{"formula": "PdAg6Au5", "sg": "C2/m", "xc": "r2SCAN", "permittivity at 633 nm (ε1)": -10, "permittivity at 633 nm (ε2)": 6.6}
{"formula": "MnIr4CuAl2", "sg": "P4/mmm", "xc": "r2SCAN", "remark": "doubtful", "net magnetic moment [μB/atom]": 0.00}
{"formula": "C", "sg": "P6_3/mmc", "xc": "r²SCAN+rVV10", "mean Bader basin volume (C) [Å³]": 8.9}
{"formula": "Sc3MgRh2", "sg": "P4/mmm", "xc": "r2SCAN", "product of λ and the phonons' mean square energy in r2SCAN, with any correction for spin-orbit coupling [meV²]": 88, "logarithmic mean energy of the phonons that couple [meV]": 17.4}
{"formula": "Y5InSn2", "sg": "I4/mcm", "xc": "r2SCAN", "width of hyperbolic range [eV]": 0.00, "mean interband ε2 from 800 to 2500 nm": 30}
{"formula": "WMoS4", "sg": "Cmm2", "xc": "r²SCAN and r²SCAN+rVV10", "remark": "signs depend on the cell's orientation", "ions' part of the Pockels coefficient (r13) [pm/V]": -0.08, "ions' part of the Pockels coefficient (r51) [pm/V]": -0.07, "ions' part of the Pockels coefficient (r33) [pm/V]": 0.11, "ions' part of the Pockels coefficient (r23) [pm/V]": 0.05, "ions' part of the Pockels coefficient (r42) [pm/V]": 0.01}
{"formula": "Fm-3m PaN(100) on Fm-3m TiN(100)", "xc": "r²SCAN+rVV10", "work of separation [J/m²]": 1.70, "shortest distance across [Å]": 2.40, "contact potential [eV]": 0.201}
{"formula": "Zr3TiTe8", "sg": "C2/m", "xc": "rVV10", "density of states within about 0.4 eV of the Fermi level [states/eV per atom]": 0.412}
{"formula": "SrCu4Ag", "sg": "Cmmm", "xc": "r2SCAN", "width of hyperbolic range [eV]": 0.00, "mean interband ε2 from 800 to 2500 nm": 25}
{"formula": "Ba(NH3)(BH4)2", "sg": "Pnma", "xc": "r2SCAN", "field gradient Vzz (Ba) [×10²¹ V/m²]": -6.87, "field gradient's asymmetry (Ba)": 0.12, "quadrupole coupling size (Ba) [MHz]": 39.2, "highest NQR line (Ba) [MHz]": 19.7, "field gradient Vzz (N) [×10²¹ V/m²]": -7.30, "field gradient's asymmetry (N)": 0.03}
{"formula": "LiMgSn", "sg": "F-43m", "xc": "r²SCAN+rVV10", "net magnetic moment [μB/atom]": 0.00}
{"formula": "YPSe3S", "sg": "P-1", "xc": "r²SCAN+rVV10", "computed least direct gap slope with log volume [eV]": 2.82, "hydrostatic bulk modulus [GPa]": 18.2}
{"formula": "CaAs", "sg": "P-62m", "xc": "r²SCAN + SOC", "remark": "The undoped crystal's own electrons and holes change the coefficient by 10 μV/K or more up to 10¹⁹ per cm³ at 300 K, up to 10²⁰ at 600 K and up to 10²⁰ at 900 K, and the second set's often at heavier doping and lower temperature too. Those values, of which some even have their sign reversed, hang on the gap, and on giving electrons and holes the same relaxation time. r2SCAN can close a real gap. HSE06 gives these bands a gap of 0.27 eV", "undoped conductivity over relaxation time (a, 300 K) [×10¹⁸ per Ω m s]": 0.50, "undoped conductivity over relaxation time (a, 600 K) [×10¹⁸ per Ω m s]": 1.4, "undoped conductivity over relaxation time (a, 900 K) [×10¹⁸ per Ω m s]": 2.7, "undoped conductivity over relaxation time (c, 300 K) [×10¹⁸ per Ω m s]": 4.1, "undoped conductivity over relaxation time (c, 600 K) [×10¹⁸ per Ω m s]": 13, "undoped conductivity over relaxation time (c, 900 K) [×10¹⁸ per Ω m s]": 26}
{"formula": "AlN", "case": "(11-20) biaxial strain, ε = -0.75%", "xc": "PBEsol", "remark": "without LO-TO splitting", "highest zone-center phonon frequency [cm-1]": 724, "measured": "AlN (F-43m): highest zone-centre phonon 646 cm⁻¹ (film, infrared spectroscopic ellipsometry)"}
{"formula": "Mg8AuAl2", "sg": "Immm", "xc": "r2SCAN", "mean Bader basin volume (Mg) [Å³]": 8.1, "mean Bader basin volume (Au) [Å³]": 54.5, "mean Bader basin volume (Al) [Å³]": 53.4}
{"formula": "MnPd5", "sg": "P-62m", "case": "+2.25% shear strain between [1-100] and [11-20]", "xc": "PET-OMat-S (machine-learned potential)", "remark": "not the ground state", "energy relative to the unstrained cell [meV/atom]": 1.272, "shear stress [GPa]": 1.172}
{"formula": "Ce3Th2O9", "sg": "Cm", "xc": "r²SCAN+U", "mean Bader basin volume (Ce) [Å³]": 17.8, "mean Bader basin volume (Th) [Å³]": 17.3, "mean Bader basin volume (O) [Å³]": 14.3}
{"formula": "AgScSnSe4", "sg": "Imma", "case": "T = 300 K", "xc": "r²SCAN+rVV10", "lattice thermal conductivity (a) [W/(m K)]": 1.9, "lattice thermal conductivity (b) [W/(m K)]": 1.8, "lattice thermal conductivity (c) [W/(m K)]": 1.8}
{"formula": "cubic SrTiO3", "sg": "Pm-3m", "xc": "r²SCANh", "computed band gap [eV]": 3.11, "measured": "band gap 3.25 eV (perovskite, ellipsometry)"}
{"formula": "Cr7Mn", "sg": "R-3m", "xc": "r2SCAN", "states at the Fermi level [per eV per atom]": 0.31}
{"formula": "Bi2CoTiO6", "sg": "Pm", "xc": "r²SCAN+U", "energy above hull [meV/atom]": 45, "density [g/cm³]": 7.44, "formation energy with spin-orbit coupling [eV/atom]": -1.818}
{"formula": "ε-Ag2V4O11", "sg": "C2/m", "xc": "HSE06", "volume [Å³/atom]": 12.3, "measured": "volume 12.13 Å³/atom (diffraction)"}
{"formula": "TiCo4BeGa2", "sg": "P4/mmm", "xc": "r2SCAN", "density [g/cm³]": 7.95, "energy above competing phases [meV/atom]": 29, "cohesive energy [eV/atom]": 4.45, "states at Fermi level [per eV per atom]": 0.19}
{"formula": "Sb2Se2Te", "sg": "R-3m", "case": "uniaxially strained by -3% along [11-20]", "xc": "vdW-DF3-opt1", "volume [Å³/atom]": 28.0, "measured": "unstrained Sb2Se2Te (R3m): volume 28.79 Å³/atom (diffraction)"}